First-principles data

Experimentally, CaZnGe2O6 (C2/c) has a highest zone-centre phonon of 850.6 cm⁻¹ (polycrystal, 298 K, Raman spectroscopy).
Q: What does r2SCAN give for CaZnGe<sub>2</sub>O<sub>6</sub> (C2/c) (remark: without LO-TO splitting)?
A: The highest Γ-point phonon frequency is 875 1/cm.

Task: estimate the r2SCAN result for Cu<sub>2</sub>C<sub>2</sub>N<sub>3</sub>H<sub>2</sub>Cl<sub>2</sub> (Imma) (remark: has imaginary modes; without LO-TO splitting).
Answer: highest Γ-point phonon frequency 3286 1/cm

Q: What does r2SCAN+U+rVV10 give for CsVI<sub>3</sub> (P6<sub>3</sub>/mmc) (remark: without LO-TO splitting)?
A: The highest Γ-point phonon frequency is 209 1/cm.

Q: What does PET-OMat-S (machine-learned potential) give for Ba2AuAs (R-3m) (remark: without LO-TO splitting)?
A: The highest Γ-point phonon frequency is 125 1/cm.

Task: estimate the PET-OMAD-S (machine-learned potential) result for Al4BSb5 (I-4m2) (remark: without LO-TO splitting).
Answer: highest Γ-point phonon frequency 479 1/cm

Q: What does HSE06 give for CuTaO<sub>3</sub> (R-3c) (remark: without LO-TO splitting)?
A: The highest Γ-point phonon frequency is 893 1/cm.

Q: What does MACE-MPA-0 (machine-learned potential) give for Ti<sub>2</sub>FeNi<sub>9</sub> (P4/mmm) (remark: without LO-TO splitting)?
A: The highest Γ-point phonon frequency is 275 1/cm.

Q: What does r2SCAN give for LaPdSb (F-43m) (on the lattice of ErPdSb) (remark: without LO-TO splitting)?
A: The highest Γ-point phonon frequency is 180 1/cm.

Q: What does r2SCAN give for Na2Cr2US6 (C2/m) (remark: has imaginary modes; without LO-TO splitting)?
A: The highest Γ-point phonon frequency is 334 1/cm.

Q: What does PBEsol give for HfW<sub>2</sub>MoSi<sub>4</sub> (Pm) (remark: without LO-TO splitting)?
A: The highest Γ-point phonon frequency is 464 1/cm.

Q: What does PBEsol give for KAg<sub>2</sub>YCl<sub>6</sub> (R-3) (remark: without LO-TO splitting)?
A: The highest Γ-point phonon frequency is 252 1/cm.

Task: estimate the r2SCAN result for α-Sr<sub>2</sub>Cu(BO<sub>3</sub>)<sub>2</sub> (remark: without LO-TO splitting).
Answer: highest Γ-point phonon frequency 1320 1/cm

Q: What does PBEsol give for Ca<sub>4</sub>PtAu (P4/mmm) (remark: without LO-TO splitting)?
A: The highest Γ-point phonon frequency is 215 1/cm.

Task: estimate the PBEsol result for CaBiPO6 (P312) (remark: without LO-TO splitting).
Answer: highest Γ-point phonon frequency 699 1/cm

Task: estimate the PET-OMat-S (machine-learned potential) result for InBSb<sub>2</sub> (P-4m2) (+2% strain along [100], no Poisson relaxation) (remark: without LO-TO splitting).
Answer: highest Γ-point phonon frequency 472 1/cm

Task: estimate the HSE06 result for TiW<sub>2</sub>C<sub>2</sub> (Immm) (remark: without LO-TO splitting).
Answer: highest Γ-point phonon frequency 731 1/cm

Q: What does BEEF-vdW give for BaMo<sub>2</sub>O<sub>4</sub> (Imma) (remark: without LO-TO splitting)?
A: The highest Γ-point phonon frequency is 553 1/cm.

Q: What does r2SCAN+U give for Sr<sub>3</sub>Co<sub>2</sub>O<sub>4</sub>Cl<sub>2</sub> (I4/mmm) (remark: without LO-TO splitting)?
A: The highest Γ-point phonon frequency is 506 1/cm.

Task: estimate the PBEsol result for TaNi5 (Cmmm) (-1.5% biaxial strain in the (001) plane) (remark: without LO-TO splitting).
Answer: highest Γ-point phonon frequency 288 1/cm

Task: estimate the PBEsol result for LaMg<sub>2</sub>Zn<sub>2</sub> (I4/mmm) (remark: without LO-TO splitting).
Answer: highest Γ-point phonon frequency 269 1/cm

Measurements on RbBrF6 (R-3) find a highest zone-centre phonon of 564 cm⁻¹ (powder, Raman spectroscopy at room temperature).
Task: estimate the r2SCAN result for RbBrF6 (R-3m) (remark: has imaginary modes; without LO-TO splitting).
Answer: highest Γ-point phonon frequency 563 1/cm

Q: What does r2SCAN+rVV10 give for VO(S<sub>2</sub>O<sub>7</sub>)(SO<sub>4</sub>) (P-1) (remark: without LO-TO splitting)?
A: The highest Γ-point phonon frequency is 1311 1/cm.

Q: What does r2SCAN+rVV10 give for HgSnSe (Cmme) (remark: has imaginary modes; without LO-TO splitting)?
A: The highest Γ-point phonon frequency is 146 1/cm.

As measured, WS2 (P63/mmc) has a highest zone-centre phonon of 438 cm⁻¹ (at 300 K, by infrared reflectance, on a pressed pellet).
Task: estimate the r2SCAN+D3(BJ) result for 3R-tungsten(IV) sulfide (R3m) (+1.5% equibiaxial strain in (0001)) (remark: without LO-TO splitting).
Answer: highest Γ-point phonon frequency 430 1/cm

Q: What does optB86b-vdW give for In2SSe2 (R-3m) (remark: without LO-TO splitting)?
A: The highest Γ-point phonon frequency is 214 1/cm.

Measurements on unstrained MgO (rocksalt, Fm-3m) find a highest zone-centre phonon of 396 cm⁻¹ (single crystal, 300 K, infrared spectroscopic ellipsometry).
Q: What does r2SCAN give for magnesium monoxide (MgO) (R3m) (fixed ZnO cell) (remark: without LO-TO splitting)?
A: The highest Γ-point phonon frequency is 664 1/cm.

In the lab, ZrS2 (1T trigonal (phase I), P-3m1) at ambient pressure shows a highest zone-centre phonon of 332.7 cm⁻¹ (powder, Raman scattering).
Q: What does r2SCAN+D3(BJ) give for zirconium disulphide (ZrS<sub>2</sub>) (R-3m) (under 2 GPa) (remark: without LO-TO splitting)?
A: The highest Γ-point phonon frequency is 337 1/cm.

Q: What does rVV10 give for Ru<sub>3</sub>Ge (Pm-3m) (remark: doubtful; without LO-TO splitting)?
A: The highest Γ-point phonon frequency is 198 1/cm.

Q: What does r2SCAN+rVV10 give for Zn<sub>3</sub>In<sub>2</sub>Se<sub>6</sub> (R3) (remark: without LO-TO splitting)?
A: The highest Γ-point phonon frequency is 238 1/cm.

Q: What does LDA give for phi-AgIn<sub>2</sub> (remark: without LO-TO splitting)?
A: The highest Γ-point phonon frequency is 195 1/cm.

Task: estimate the PBEsol result for MgZnO<sub>2</sub> (R3m) (under 5 GPa) (remark: without LO-TO splitting).
Answer: highest Γ-point phonon frequency 569 1/cm

Q: What does MACE-MPA-0+D3(BJ) (machine-learned potential) give for Bi<sub>2</sub>S<sub>2</sub>BrI (Pmm2) (fixed Lu<sub>2</sub>S<sub>2</sub>BrI cell) (remark: without LO-TO splitting)?
A: The highest Γ-point phonon frequency is 275 1/cm.